We ran r2SCAN on GdPd<sub>2</sub>Ge [Pnma, No. 62] and found that its E above hull is 0.0 meV atom⁻¹, its atomisation energy per atom is 4.92 eV per atom, its Fermi-level density of states is 0.38 per eV per atom, its unrenormalized Sommerfeld coefficient γ<sub>0</sub> is 3.64 mJ/(mol K²) and its ρ is 9.93 g cm⁻³. When SrRh<sub>3</sub>Ga<sub>2</sub> [P6/mmm, No. 191] is calculated with PBEsol+DMFT, the γ<sub>el</sub> is 7.476 mJ/(mol K²). We ran r2SCAN+rVV10 on Pr<sub>2</sub>Bi [I4/mmm, No. 139] and found that its E above hull is 0.0 meV atom⁻¹, its Fermi-level density of states is 0.80 per eV per atom, its unrenormalized Sommerfeld coefficient γ<sub>0</sub> is 5.64 mJ/(mol K²), its ρ is 8.34 g cm⁻³, its net moment of the non-4f electrons is 0.79 μB per formula unit and its energy of formation including the spin-orbit interaction is -0.849 eV per atom. We ran r2SCAN on CaIr2Ge2 [I4/mmm] and found that its average atomic volume at room temperature is 18.09 Å³ per atom, its density at room temperature is 10.46 g cm⁻³, its static bulk modulus B<sub>0</sub> is 129 GPa, its bulk modulus B at 0 K is 127 GPa, its bulk modulus B at room temperature is 122 GPa and its isobaric heat capacity at room temperature is 120.0 J/(mol K). When Y<sub>3</sub>Zn<sub>4</sub>Al<sub>2</sub> [C2/m, No. 12] is calculated with r2SCAN, the E above hull is 5 meV atom⁻¹, the atomisation energy per atom is 3.32 eV per atom, the Fermi-level density of states is 0.60 per eV per atom, the unrenormalized Sommerfeld coefficient γ<sub>0</sub> is 12.78 mJ/(mol K²) and the ρ is 5.26 g cm⁻³. We ran r2SCAN on PuMgSnH [P4/nmm, No. 129] and found that its E above hull is 0.0 meV atom⁻¹, its atomisation energy per atom is 3.15 eV per atom, its Fermi-level density of states is 0.53 per eV per atom, its unrenormalized Sommerfeld coefficient γ<sub>0</sub> is 5.00 mJ/(mol K²), its ρ is 8.11 g cm⁻³ and its energy of formation including the spin-orbit interaction is -0.495 eV per atom. We ran r2SCAN, harmonic on Sr3Nb4O8Te [P21/m] and found that its r2SCAN ratio of the top to the bottom of the first phonon gap (1 if gapless) is 1.12, its phonon zero-point energy computed with the r2SCAN functional is 61.0 meV atom⁻¹ and its r2SCAN vibrational entropy at 298 K is 334 J/(mol K). When BaSn(OH)6 [P21/c] is calculated with r2SCAN, the C<sub>v</sub>(50 K) is 39 J/(mol K), the C<sub>v</sub>(100 K) is 88 J/(mol K), the C<sub>v</sub>(200 K) is 158 J/(mol K), the C<sub>v</sub>(298 K) is 202 J/(mol K), the C<sub>v</sub>(600 K) is 263 J/(mol K) and the C<sub>v</sub>(1000 K) is 293 J/(mol K). We ran PBEsol+DMFT on VIrCo [P6<sub>3</sub>/mmc, No. 194] (+1.5% (0001) biaxial strain) and found that its γ<sub>el</sub> is 6.159 mJ/(mol K²). When MnGa<sub>4</sub> [Im-3m, No. 229] (under +1.5% shear between [110] and [001]) is calculated with PBEsol+DMFT (remark: not the ground state), the γ<sub>el</sub> is 18.790 mJ/(mol K²). Experiment gives MnGa4 (Im-3m) a Sommerfeld coefficient of 9.15 mJ/(mol K²) (at low temperatures, by relaxation calorimetry, on several crystals glued together). When CuPt-ordered Ga<sub>2</sub>PAs is calculated with PET-OMAD-S (machine-learned potential), the S_298.15 is 120.28 J/(mol K). We ran r2SCAN on FeCoAlGe [F-43m, No. 216] and found that its E above hull is 160 meV atom⁻¹, its atomisation energy per atom is 4.35 eV per atom, its Fermi-level density of states is 0.19 per eV per atom, its unrenormalized Sommerfeld coefficient γ<sub>0</sub> is 1.84 mJ/(mol K²) and its ρ is 7.72 g cm⁻³. When LaGa2Ge [P4/mmm] is calculated with r2SCAN, the E above hull is 196 meV atom⁻¹, the atomisation energy per atom is 3.84 eV per atom, the Fermi-level density of states is 0.46 per eV per atom, the unrenormalized Sommerfeld coefficient γ<sub>0</sub> is 4.28 mJ/(mol K²) and the ρ is 6.63 g cm⁻³. When Fe [Fm-3m] (at 5 GPa) is calculated with PBEsol+DMFT, the γ<sub>el</sub> is 7.117 mJ/(mol K²). In experiments on Fe (bcc, Im-3m) at ambient pressure, the Sommerfeld coefficient is 5 mJ/(mol K²). We ran r2SCAN on Hf<sub>4</sub>C<sub>3</sub>S [P6<sub>3</sub>/mmc, No. 194] and found that its E above hull is 14 meV atom⁻¹, its atomisation energy per atom is 7.68 eV per atom, its Fermi-level density of states is 0.22 per eV per atom, its unrenormalized Sommerfeld coefficient γ<sub>0</sub> is 4.24 mJ/(mol K²), its ρ is 11.85 g cm⁻³ and its energy of formation including the spin-orbit interaction is -1.278 eV per atom. We ran r2SCAN on strontium orthoplumbate (Sr<sub>2</sub>PbO<sub>4</sub>) [Pbam, No. 55] and found that its C<sub>v</sub>(50 K) is 30.8 J/(mol K), its C<sub>v</sub>(100 K) is 74.2 J/(mol K), its C<sub>v</sub>(200 K) is 128.1 J/(mol K), its C<sub>v</sub>(298 K) is 149.8 J/(mol K), its C<sub>v</sub>(600 K) is 167.3 J/(mol K) and its C<sub>v</sub>(1000 K) is 172.2 J/(mol K). We ran r2SCAN on IrCuSn<sub>4</sub> [I4/mcm, No. 140] and found that its E above hull is 85 meV atom⁻¹, its atomisation energy per atom is 4.07 eV per atom, its Fermi-level density of states is 0.20 per eV per atom, its unrenormalized Sommerfeld coefficient γ<sub>0</sub> is 2.82 mJ/(mol K²), its ρ is 9.92 g cm⁻³ and its energy of formation including the spin-orbit interaction is -0.054 eV per atom. We ran r2SCAN on Y<sub>2</sub>Au<sub>3</sub>Al<sub>5</sub> [Ibam, No. 72] and found that its E above hull is 7 meV atom⁻¹, its atomisation energy per atom is 4.38 eV per atom, its Fermi-level density of states is 0.36 per eV per atom, its unrenormalized Sommerfeld coefficient γ<sub>0</sub> is 8.5 mJ/(mol K²), its ρ is 7.75 g cm⁻³ and its energy of formation including the spin-orbit interaction is -0.764 eV per atom. We ran r2SCAN on Mg<sub>4</sub>Ag<sub>5</sub>Sn [P4/mmm, No. 123] and found that its E above hull is 38 meV atom⁻¹, its atomisation energy per atom is 2.58 eV per atom, its Fermi-level density of states is 0.25 per eV per atom, its unrenormalized Sommerfeld coefficient γ<sub>0</sub> is 5.9 mJ/(mol K²), its ρ is 6.70 g cm⁻³ and its energy of formation including the spin-orbit interaction is -0.139 eV per atom. When SrCaAl [Pnma, No. 62] is calculated with r2SCAN, the E above hull is 48 meV atom⁻¹, the atomisation energy per atom is 2.64 eV per atom, the Fermi-level density of states is 0.73 per eV per atom, the unrenormalized Sommerfeld coefficient γ<sub>0</sub> is 5.19 mJ/(mol K²) and the ρ is 2.45 g cm⁻³. We ran PBEsol on Cu<sub>2</sub>InGaS<sub>4</sub> [I-4, No. 82] and found that its directionally averaged linear coefficient of thermal expansion (CTE) at room temperature is 7.276 ×10⁻⁶ K⁻¹, its average Grüneisen parameter at room temperature is 0.913, its constant-pressure heat capacity at room temperature is 182.16 J/(mol K) and its S_298.15 is 250.72 J/(mol K). When Ta2NbCN2 [Ama2] (on the lattice of Ta2VCN2) is calculated with PBEsol+DMFT, the γ<sub>el</sub> is 3.024 mJ/(mol K²). When Cs<sub>2</sub>TiGe<sub>3</sub>O<sub>9</sub> [P6<sub>3</sub>/m, No. 176] is calculated with r2SCAN, the C<sub>v</sub>(50 K) is 74 J/(mol K), the C<sub>v</sub>(100 K) is 146 J/(mol K), the C<sub>v</sub>(200 K) is 236 J/(mol K), the C<sub>v</sub>(298 K) is 285 J/(mol K), the C<sub>v</sub>(600 K) is 344 J/(mol K) and the C<sub>v</sub>(1000 K) is 362 J/(mol K). When CsCl-type RhIn [Pm-3m] (-3% biaxial strain in the (001) plane) is calculated with PBEsol+DMFT, the γ<sub>el</sub> is 1.532 mJ/(mol K²).